Calculated properties

When ordered Sc$_{0.5}$In$_{0.5}$N (C2/m) is calculated with DFT (PBEsol), the enthalpy of formation is -0.94 eV atom⁻¹.
We ran r2SCAN meta-GGA on CaLaMgAl2Si3O12(OH) (P21/m) (at 600 K) and found that its κ$_{ph}$ is 2.3 W m-1 K-1, its isotopically pure lattice thermal conductivity is 2.3 W m-1 K-1, its lattice thermal conductivity at a grain size of 100 nm is 2.1 W m-1 K-1, its thermal diffusivity due to phonons is 0.68 mm²/s, its constant-volume volumetric heat capacity ρc_v is 3.37 MJ/(m³ K) and its heat-capacity-weighted anharmonic linewidth (% of frequency) is 4.1.
We ran r2SCAN meta-GGA on In$_2$Pt$_3$ (P6$_3$/mmc) (T = 600 K) and found that its third-order anharmonic force in classically sampled thermal configurations as a percent of the harmonic force is 27, its four-phonon share of heat-carrying phonon scattering in per cent is 11 and its coherences' conductivity κ$_C$ as a percentage of total lattice thermal conductivity is 16.
We ran r2SCAN + spin-orbit coupling on Ir$_4$V$_3$W (Cmmm) and found that its spin magnetisation is 0.08 T.
We ran r2SCAN meta-GGA on Au$_2$HfRh (Pmmn) and found that its interband contribution to ε$_2$ at 0.5 eV is 29, its interband contribution to ε$_2$ at 0.75 eV is 28, its interband contribution to ε$_2$ at 1 eV is 27, its interband contribution to ε$_2$ at 1.25 eV is 23, its interband contribution to ε$_2$ at 1.5 eV is 22 and its interband contribution to ε$_2$ at 2 eV is 18.
When O$_6$PtSr$_3$ (R$\bar{3}$) is calculated with HSE06 hybrid DFT, the magnitude of the largest Pt magnetic moment within atomic spheres is 0.72 μB and the magnitude of the largest O magnetic moment within atomic spheres is 0.16 μB.
We ran HSE06 hybrid DFT on rutile germania (P4$_2$/mnm) and found that its V/N is 9.3 Å3/atom. Experiment gives GeO2 (P42/mnm) a volume of 9.23 Å³/atom (diffraction).
When Au$_2$BaGaSn (P4/nmm) is calculated with r2SCAN meta-GGA, the mean atoms-in-molecules (AIM) basin volume for Ba is 26.0 Å3, the mean atoms-in-molecules (AIM) basin volume for Au is 27.5 Å3, the mean atoms-in-molecules (AIM) basin volume for Ga is 16.8 Å3 and the mean atoms-in-molecules (AIM) basin volume for Sn is 24.8 Å3.
When a hydrogen interstitial defect ($\mathrm{H_{i}}$) in ordered Hg$_{0.25}$Cd$_{0.75}$Te (P$\bar{4}$m2) (in the growth limit that most favours this defect) is calculated with r2SCAN+rVV10 with HSE06 band edges (remark: further charges may be stable), the energy of defect formation with the Fermi level at the gap centre is 1.50 eV.
When the In$_x$Ga$_{1-x}$P (x = 0.75)/In$_x$Ga$_{1-x}$As (x = 0.6875) heterojunction, coherently strained to (001)-oriented InP is calculated with HSE06 + spin-orbit coupling, the electron barrier from In$_{0.75}$Ga$_{0.25}$P into In$_{0.6875}$Ga$_{0.3125}$As is -0.456 eV, the hole barrier from In$_{0.75}$Ga$_{0.25}$P into In$_{0.6875}$Ga$_{0.3125}$As is -0.404 eV, the computed energy gap of In$_{0.75}$Ga$_{0.25}$P is 1.337 eV and the computed energy gap of In$_{0.6875}$Ga$_{0.3125}$As is 0.477 eV.
We ran r2SCAN+rVV10 on Fm-3m GeTe(100) on Fd-3m C(111) and found that its shortest distance across the interface is 2.08 Å.
We ran DFT-LDA on AuIrS2 (R-3m) and found that its enthalpy of formation is -0.38 eV atom⁻¹.
We ran r2SCAN+rVV10 and r2SCAN on BaF$_{10}$Te$_2$ (C2/c) and found that its electron Fröhlich coupling constant is 5.73, its Fröhlich coupling constant α for holes is 8.96 and its average LO phonon energy is 41 meV.
We ran r2SCAN meta-GGA on INaO$_6$Sr$_2$ (P2$_1$/c) (T = 600 K) and found that its lattice contribution to the thermal conductivity along a within one grain of size 100 nm is 1.1 W m-1 K-1, its intragrain lattice thermal conductivity along b for a grain size of 100 nm is 0.91 W m-1 K-1 and its lattice thermal conductivity along the c axis within a single 100 nm grain is 1.1 W m-1 K-1.
We ran r2SCAN+rVV10 on monolayer MoSi2N4 on TiSe2 and found that its unrelaxed work of separation W$_{sep}$ is 0.297 J/m^2, its height of the monolayer above the substrate surface is 3.37 Å, its work function Φ of the contact is 5.44 eV and its change in vacuum level upon adsorption of the 2D material is -0.161 eV.
We ran r2SCAN meta-GGA on AgCCoSc$_2$ (P4/mmm) and found that its number of 2p electrons per carbon atom in filled states is 3.5 and its mean energy of the filled carbon 2p states measured from the Fermi level is -3.80 eV.
When a (010) slab of CuGaSe$_3$Zn (Cm) (7.9 Å slab) is calculated with MS1, the surface ionisation energy is 5.18 eV.
When Ag$_{16}$B$_8$In$_7$LuS$_{32}$ (I$\bar{4}$) is calculated with HSE06 hybrid DFT, the magnetic moment per atom is 0.00 Bohr magnetons per atom.
We ran r2SCAN meta-GGA on B1 barium oxide and found that its density is 5.98 g cm⁻³, its energy relative to competing phases is -511 meV atom⁻¹ and its cohesive energy is 5.20 eV atom⁻¹. Experimentally, it has a density of 5.992 g/cm³ and a cohesive energy of 235 kcal/mol.
When Al$_2$Br$_6$I$_2$Mn (C2/m) is calculated with r2SCAN+U+rVV10, the electron effective mass along b is 21 m₀ and the electron effective mass along an axis tilted 19 degrees from [101] is 24 m₀.
When K6FeS4 (P63mc) is calculated with r2SCAN+rVV10, the convex hull distance ΔE$_{hull}$ is 26 meV atom⁻¹, the cohesive energy is 3.26 eV atom⁻¹ and the density is 2.23 g cm⁻³.
When layered hexagonal MgMoN$_2$ (biaxially strained by +3% in the (10$\bar{1}$0) plane) is calculated with HSE06 hybrid DFT, the lowest Γ-point phonon frequency excluding acoustic modes (imaginary reported as negative) is 105.7 cm^-1.
We ran r2SCAN+rVV10 on Se$_4$TiV (P2/m) and found that its Ti 3d contribution to N(E$_F$) in states per eV per Ti atom is 0.22, its V 3d contribution to N(E$_F$) in states per eV per V atom is 0.69 and its Se 4p contribution to N(E$_F$) in states per eV per Se atom is 0.20.
When Ag2Ga2TeSe3 (C2) is calculated with r2SCAN+rVV10 and r2SCAN, the centre wavenumber of the strongest Raman band is 166 cm^-1, the area percentage of the strongest Raman peak is 62, the scattering efficiency of the strongest Raman line is 8000 ×10⁻⁹ per cm per sr, the combined scattering efficiency of all Raman-active modes is 13000 ×10⁻⁹ per cm per sr and the isotropic average of the electronic dielectric tensor is 8.30.